## TaSiTe (P4/nmm), sheet, 3 layers
r2SCAN+D3(BJ) results
cleaving energy: 0.56 J/m2

## Ca4Ta2O9 (P2_1/c)
r²SCAN results
electron DOS effective mass: 1.3 m₀
effective density of states in the conduction band at room temperature: 3.7e+19 cm⁻³
energy of the next conduction band above the lowest one: 0.03 eV
m_h: 13 m₀
hole density-of-states effective mass: 16 m₀
effective valence band density of states (300 K): 1.6e+21 cm⁻³

## cubic silicon (100)/cubic indium arsenide (100)
r2SCAN+rVV10 results
minimum interfacial distance: 2.33 Å

## Ta4GaB (P4/mcc)
GGA-PBEsol results
density of electronic states g(E) within roughly 0.4 eV on either side of the Fermi level: 0.478 states/eV per atom
polycrystalline shear modulus in the Voigt-Reuss-Hill approximation: 141.6 GPa
E_VRH: 351.1 GPa
elastic stiffness constant C11: 376.0 GPa
elastic stiffness constant C12: 151.2 GPa
elastic stiffness constant C13: 146.4 GPa

## AlB2-type MgB2 (P6/mmm), +1.5% shear strain between [1-100] and [11-20]
r²SCAN results
min. optical phonon freq. at Γ (imag. as negative): 335.2 cm⁻¹

## a-Hf0.7Nb0.3O2.15
r²SCAN results
remark: a learned potential made the glass
static relative permittivity: 20.531

## NaTl3Th2Se6 (C2/m)
r2SCAN+rVV10 results
electric field gradient (EFG) V_zz at sodium nuclei: 0.57 ×10²¹ V/m²
η of the EFG at Na: 0.01
absolute value of the nuclear quadrupole coupling constant of sodium: 1.44 MHz
Na NQR frequency ν_NQR (highest line): 0.722 MHz
electric field gradient (EFG) V_zz at thorium nuclei: 10.7 ×10²¹ V/m²
η of the EFG at Th: 0.41

## Y2Ni3AlSi4 (P-4m2)
r²SCAN results
interband contribution to ε_2 at 3 eV: 14
interband contribution to ε_2 at 5 eV: 9.0

## Hf2ON2 (P2_1/c)
HSE results
theoretical E_g: 3.31 eV

## Zr2Fe3Co (R-3m)
r2SCAN + spin-orbit coupling results
orbital moment of Co for c-axis magnetisation: 0.079 Bohr magnetons
orbital magnetic moment of cobalt with spins along the a axis: 0.070 Bohr magnetons

## D022 TaNi3 (I4/mmm), +2.4% biaxial strain in the (100) plane, other dimensions held
GGA-PBEsol results
density of electronic states g(E) within roughly 0.2 eV on either side of the Fermi level: 0.394 states/eV per atom
Fermi velocity averaged over the Fermi surface: 4.215 10⁵ m/s
elastic strain energy: 21.38 meV per atom
half-trace of the in-plane stress tensor (compression negative): 11.29 GPa

## Na2TmSbTe4 (P2/m)
r2SCAN+rVV10 shifted to the HSE06 gap results
remark: 4f levels left out
theoretical excess of the optical onset over the energy gap: 0.43 eV
direct absorption onset at α = 10 μm⁻¹: 2.17 eV
optical absorption coefficient for vertical transitions at a wavelength of 589 nm: 6.4 per μm
η_max of an ideal 0.5 μm thick solar cell (direct transitions only): 19.7 %

## (H3O)CdCl3 (Pnma), (0 0 1)-oriented surface, outermost layer H2Cl, subsurface O, from the bulk band edges
HSE results
surface ionization potential: 8.06 eV

## Sr2Ni(SeO3)3 (P-1)
r2SCAN+U results
45 component of the elastic stiffness tensor in Voigt notation: -5.5 GPa
46 component of the elastic stiffness tensor in Voigt notation: -1.2 GPa
56 component of the elastic stiffness tensor in Voigt notation: -2.7 GPa

## YCuOS (R-3m)
MACE-MPA-0 (machine-learned potential) results
E_form: -2.06 eV per atom

## Rh2GeSb (Pmc2_1)
r²SCAN results
optical dielectric constant (real part, 633 nm): 14
imaginary permittivity ε″ at 633 nm: 23

## SrTiSiO5 (C2/c), point defect Al_{Ti}
r2SCAN with HSE06 band edges results
(0/+) charge transition level above the VBM: 0.97 eV
(0/+) charge transition level below the CBM: 3.55 eV
(-/0) charge transition level above the VBM: 1.14 eV
(-/0) charge transition level below the CBM: 3.38 eV

## KN5 (Pnma)
r²SCAN results
net magnetic moment μ: 0.00 μB per atom

## Ba3SiS5 (Pnma), (0 1 1)-oriented surface, outermost layer S, subsurface Ba, from the bulk band edges
r2SCAN+rVV10 results
surface ionization potential: 4.29 eV

## cubic InN, point defect O_{N}
HSE results
remark: further charges may be stable
(0/+) charge transition level above the VBM: 0.47 eV
(0/+) charge transition level below the CBM: 0.00 eV

## Cu2MgMn4(PO4)6 (P1)
r2SCAN+U shifted to the HSE06 gap results
n at 589 nm along the indicatrix axis 33° from the crystallographic c axis: 1.79
index of refraction at 46° to the a-axis for a wavelength of 589 nm: 1.89
real part of the refractive index at 589 nm with the electric field 19° off the b axis: 1.95

## SrGa2O(BO3)2 (R32), electrons
HSE06 + spin-orbit coupling results
Seebeck coefficient α for a doping density of 1e+18/cm³ at room temperature: -416 uV/K
Seebeck coefficient α for a doping density of 1e+19/cm³ at room temperature: -224 uV/K
Seebeck coefficient α for a doping density of 1e+20/cm³ at room temperature: -75 uV/K

## Mg4NiBi2 (I4/mcm)
r²SCAN results
interband contribution to ε_2 at 0.5 eV: 114
interband contribution to ε_2 at 0.75 eV: 65
interband contribution to ε_2 at 1 eV: 41
interband contribution to ε_2 at 1.25 eV: 36
interband contribution to ε_2 at 1.5 eV: 31
interband contribution to ε_2 at 2 eV: 19

## sulvanite Cu3NbS4 (P-43m), temperature: 300
Boltzmann equation in the hybrid HSE06 results
average κ_L at room temperature (HSE06, BTE): 3.90 W/m-K
lattice contribution to the thermal conductivity at room temperature, minimized over direction (Boltzmann equation, HSE06 hybrid functional): 3.90 W/m-K
κ_L anisotropy (max/min) at room temperature from the HSE06 phonon BTE: 1.00
mean relative phonon linewidth at room temperature (BTE, HSE06): 2.95 %
relative weight of the Wigner coherence term in κ_lat at room temperature (BTE with the HSE06 hybrid functional): 2.99 %
lab value: thermal conductivity 2.71 W/(m K) (polycrystal, 323 K, laser flash)

## C26H24N2O4 (P-1)
r2SCAN+rVV10 results
m_h* at 2° from [1−11]: 2.2 m₀
m_h* at 8° from [110]: 7.3 m₀
m_h* at 23° from [1−1−1]: 13 m₀

## Au2Mo2O7 (P-1), using the Ag2Mo2O7 cell parameters
r²SCAN results
theoretical lowest direct band-gap energy E_dir: 1.093 eV

## Ca2N2F (C2/c), -2% (001) biaxial strain
r2SCAN-L results
density of electronic states g(E) within roughly 0.2 eV on either side of the Fermi level: 0.294 states/eV per atom

## Cd3TeS2 (Fdd2), gap: HSE06, wavelength: 589, thickness: 500
r2SCAN+rVV10 with independent particles and HSE06's gap results
polarization anisotropy of the absorption onset: 0.13 eV
linear absorption coefficient at a wavelength of 589 nm: 4.17 per μm
theoretical maximum solar cell efficiency for a film 500 nm thick: 26.1 %
ε_∞ (IPA): 6.06

## Fe2(SO4)3 (R-3), (0001) surface, ending in Fe over 3 O
r2SCAN+U results
theoretical surface bandgap E_g: 1.78 eV

## Ca8BiSb5 (I-4)
r2SCAN+rVV10 results
remark: metallic, and in good metals electrons carry most of the heat
bulk modulus divided by modulus of rigidity: 2.06
speed of sound (longitudinal): 3.94 km/s
sound velocity v_T (shear mode): 2.14 km/s
mean acoustic wave velocity: 2.39 km/s
T_D: 228 K
minimum lattice thermal conductivity: 0.47 W/m-K

## Y2ScN3 (Immm)
HSE results
theoretical smallest valence-to-conduction band separation at the same k-point: 1.53 eV
ρ: 5.43 g/cm^3
E_compound − E_competing phases: 59 meV per atom

## Tl4HfTe4 (R-3)
r2SCAN+rVV10 results
bulk modulus divided by modulus of rigidity: 2.43
speed of sound (longitudinal): 2.24 km/s
sound velocity v_T (shear mode): 1.15 km/s
mean acoustic wave velocity: 1.29 km/s
T_D: 120 K
minimum lattice thermal conductivity: 0.25 W/m-K